{"formula": "LaPtGe", "sg": "I41md, No. 109", "xc": "DFT (r2SCAN)", "formation energy relative to the convex hull [meV per atom]": 0.0, "cohesive energy per atom [eV atom⁻¹]": 5.70, "total DOS at the Fermi energy [per eV per atom]": 0.57, "bare Sommerfeld coefficient [mJ/(mol K²)]": 3.99, "density ρ [g/cm3]": 9.76, "E_form (SOC) [eV atom⁻¹]": -1.195, "observed": "Sommerfeld coefficient = 7.11 mJ/(mol K²) (from 3.2 to 7.7 K, by heat capacity, on a polycrystal)"}
{"formula": "Sc6RhAl3", "sg": "P21/m, No. 11", "xc": "DFT (r2SCAN)", "formation energy relative to the convex hull [meV per atom]": 48, "cohesive energy per atom [eV atom⁻¹]": 4.53, "total DOS at the Fermi energy [per eV per atom]": 0.69, "bare Sommerfeld coefficient [mJ/(mol K²)]": 16.3, "density ρ [g/cm3]": 3.80}
{"formula": "Mg2Ir3Ge2", "sg": "R-3m, No. 166", "xc": "DFT (r2SCAN)", "formation energy relative to the convex hull [meV per atom]": 56, "cohesive energy per atom [eV atom⁻¹]": 5.07, "total DOS at the Fermi energy [per eV per atom]": 0.44, "bare Sommerfeld coefficient [mJ/(mol K²)]": 7.28, "density ρ [g/cm3]": 11.55, "E_form (SOC) [eV atom⁻¹]": -0.399}
{"formula": "MgTa2N3", "sg": "P63/mcm, No. 193", "xc": "DFT (r2SCAN)", "formation energy relative to the convex hull [meV per atom]": 0.0, "cohesive energy per atom [eV atom⁻¹]": 6.74, "total DOS at the Fermi energy [per eV per atom]": 0.004, "bare Sommerfeld coefficient [mJ/(mol K²)]": 0.06, "density ρ [g/cm3]": 11.6, "E_form (SOC) [eV atom⁻¹]": -1.398}
{"formula": "Sr3AgGa", "sg": "Cmcm, No. 63", "xc": "r2SCAN+rVV10", "formation energy relative to the convex hull [meV per atom]": 54, "cohesive energy per atom [eV atom⁻¹]": 2.67, "total DOS at the Fermi energy [per eV per atom]": 0.71, "bare Sommerfeld coefficient [mJ/(mol K²)]": 8.40, "density ρ [g/cm3]": 4.35}
{"formula": "MgNiZn", "sg": "I4mm", "xc": "DFT (r2SCAN)", "formation energy relative to the convex hull [meV per atom]": 105, "cohesive energy per atom [eV atom⁻¹]": 2.76, "total DOS at the Fermi energy [per eV per atom]": 0.44, "bare Sommerfeld coefficient [mJ/(mol K²)]": 3.09, "density ρ [g/cm3]": 5.83}
{"formula": "Sc6Se5", "sg": "C2/m, No. 12", "xc": "DFT (r2SCAN)", "formation energy relative to the convex hull [meV per atom]": 58, "cohesive energy per atom [eV atom⁻¹]": 4.96, "total DOS at the Fermi energy [per eV per atom]": 0.56, "bare Sommerfeld coefficient [mJ/(mol K²)]": 14.6, "density ρ [g/cm3]": 4.72}
{"formula": "α-V4As3", "sg": "Cmcm", "xc": "DFT (r2SCAN)", "formation energy relative to the convex hull [meV per atom]": 23, "cohesive energy per atom [eV atom⁻¹]": 4.51, "total DOS at the Fermi energy [per eV per atom]": 0.51, "bare Sommerfeld coefficient [mJ/(mol K²)]": 8.40, "density ρ [g/cm3]": 6.62}
{"formula": "Mg2HfZr3N6", "sg": "C2/m", "xc": "DFT (r2SCAN)", "formation energy relative to the convex hull [meV per atom]": 46, "cohesive energy per atom [eV atom⁻¹]": 6.36, "total DOS at the Fermi energy [per eV per atom]": 0.23, "bare Sommerfeld coefficient [mJ/(mol K²)]": 6.4, "density ρ [g/cm3]": 7.03, "E_form (SOC) [eV atom⁻¹]": -1.722}
{"formula": "V4CrGa", "sg": "C2/m, No. 12", "xc": "DFT (r2SCAN)", "formation energy relative to the convex hull [meV per atom]": 115, "cohesive energy per atom [eV atom⁻¹]": 4.24, "total DOS at the Fermi energy [per eV per atom]": 0.71, "bare Sommerfeld coefficient [mJ/(mol K²)]": 10.02, "density ρ [g/cm3]": 6.68}
{"formula": "CoZr3S6", "sg": "R-3, No. 148", "xc": "DFT (r2SCAN)", "formation energy relative to the convex hull [meV per atom]": 23, "cohesive energy per atom [eV atom⁻¹]": 5.54, "total DOS at the Fermi energy [per eV per atom]": 0.34, "bare Sommerfeld coefficient [mJ/(mol K²)]": 8.0, "density ρ [g/cm3]": 4.40}
{"formula": "HfRhP", "sg": "Pnma", "xc": "DFT (r2SCAN)", "formation energy relative to the convex hull [meV per atom]": 0.0, "cohesive energy per atom [eV atom⁻¹]": 6.38, "total DOS at the Fermi energy [per eV per atom]": 0.06, "bare Sommerfeld coefficient [mJ/(mol K²)]": 0.45, "density ρ [g/cm3]": 11.57, "E_form (SOC) [eV atom⁻¹]": -1.316}
{"formula": "Ni6IrZn3", "sg": "P21/m, No. 11", "xc": "DFT (r2SCAN)", "formation energy relative to the convex hull [meV per atom]": 22, "cohesive energy per atom [eV atom⁻¹]": 4.08, "total DOS at the Fermi energy [per eV per atom]": 0.73, "bare Sommerfeld coefficient [mJ/(mol K²)]": 17.1, "density ρ [g/cm3]": 10.67, "E_form (SOC) [eV atom⁻¹]": -0.138}
{"formula": "Ag3SbTe4", "sg": "Pmn21, No. 31", "xc": "r2SCAN+rVV10", "formation energy relative to the convex hull [meV per atom]": 83, "cohesive energy per atom [eV atom⁻¹]": 2.79, "total DOS at the Fermi energy [per eV per atom]": 0.03, "bare Sommerfeld coefficient [mJ/(mol K²)]": 0.56, "density ρ [g/cm3]": 6.12, "E_form (SOC) [eV atom⁻¹]": -0.002}
{"formula": "Y2Pt5Ga4", "sg": "Fmmm, No. 69", "xc": "DFT (r2SCAN)", "formation energy relative to the convex hull [meV per atom]": 110, "cohesive energy per atom [eV atom⁻¹]": 5.29, "total DOS at the Fermi energy [per eV per atom]": 0.39, "bare Sommerfeld coefficient [mJ/(mol K²)]": 10.2, "density ρ [g/cm3]": 11.73, "E_form (SOC) [eV atom⁻¹]": -0.908}
{"formula": "La3Pd4Al7", "sg": "C2/m, No. 12", "xc": "DFT (r2SCAN)", "formation energy relative to the convex hull [meV per atom]": 48, "cohesive energy per atom [eV atom⁻¹]": 4.59, "total DOS at the Fermi energy [per eV per atom]": 0.45, "bare Sommerfeld coefficient [mJ/(mol K²)]": 14.8, "density ρ [g/cm3]": 6.17}
{"formula": "BaIr2Zn2B", "sg": "P4/mmm, No. 123", "xc": "DFT (r2SCAN)", "formation energy relative to the convex hull [meV per atom]": 3, "cohesive energy per atom [eV atom⁻¹]": 4.69, "total DOS at the Fermi energy [per eV per atom]": 0.33, "bare Sommerfeld coefficient [mJ/(mol K²)]": 4.62, "density ρ [g/cm3]": 10.41, "E_form (SOC) [eV atom⁻¹]": -0.442}
{"formula": "Rh2AuGa", "sg": "P4/mmm, No. 123", "xc": "DFT (r2SCAN)", "formation energy relative to the convex hull [meV per atom]": 65, "cohesive energy per atom [eV atom⁻¹]": 4.59, "total DOS at the Fermi energy [per eV per atom]": 0.69, "bare Sommerfeld coefficient [mJ/(mol K²)]": 6.52, "density ρ [g/cm3]": 13.38, "E_form (SOC) [eV atom⁻¹]": -0.309}
{"formula": "Ba6PdN2", "sg": "C2/m, No. 12", "xc": "r2SCAN+rVV10", "formation energy relative to the convex hull [meV per atom]": 103, "cohesive energy per atom [eV atom⁻¹]": 3.50, "total DOS at the Fermi energy [per eV per atom]": 0.39, "bare Sommerfeld coefficient [mJ/(mol K²)]": 8.37, "density ρ [g/cm3]": 4.39}
{"formula": "HfAu6In", "sg": "C2/m, No. 12", "xc": "DFT (r2SCAN)", "formation energy relative to the convex hull [meV per atom]": 30, "cohesive energy per atom [eV atom⁻¹]": 3.97, "total DOS at the Fermi energy [per eV per atom]": 0.21, "bare Sommerfeld coefficient [mJ/(mol K²)]": 3.84, "density ρ [g/cm3]": 16.83, "E_form (SOC) [eV atom⁻¹]": -0.325}
{"formula": "Zn3Ga3Al2", "sg": "P-1, No. 2", "xc": "DFT (r2SCAN)", "formation energy relative to the convex hull [meV per atom]": 84, "cohesive energy per atom [eV atom⁻¹]": 2.43, "total DOS at the Fermi energy [per eV per atom]": 0.32, "bare Sommerfeld coefficient [mJ/(mol K²)]": 6.08, "density ρ [g/cm3]": 5.87}
{"formula": "MnCoAs", "sg": "P-62m, No. 189", "xc": "DFT (r2SCAN)", "formation energy relative to the convex hull [meV per atom]": 50, "cohesive energy per atom [eV atom⁻¹]": 3.89, "total DOS at the Fermi energy [per eV per atom]": 0.47, "bare Sommerfeld coefficient [mJ/(mol K²)]": 3.36, "density ρ [g/cm3]": 7.95}
{"formula": "MgZr2Pt9", "sg": "P4/mmm, No. 123", "xc": "DFT (r2SCAN)", "formation energy relative to the convex hull [meV per atom]": 0.0, "cohesive energy per atom [eV atom⁻¹]": 6.33, "total DOS at the Fermi energy [per eV per atom]": 0.54, "bare Sommerfeld coefficient [mJ/(mol K²)]": 15.1, "density ρ [g/cm3]": 17.09, "E_form (SOC) [eV atom⁻¹]": -0.947}
{"formula": "HfTiInN", "sg": "P-3m1", "xc": "DFT (r2SCAN)", "formation energy relative to the convex hull [meV per atom]": 15, "cohesive energy per atom [eV atom⁻¹]": 5.72, "total DOS at the Fermi energy [per eV per atom]": 0.41, "bare Sommerfeld coefficient [mJ/(mol K²)]": 3.92, "density ρ [g/cm3]": 9.46, "E_form (SOC) [eV atom⁻¹]": -1.161}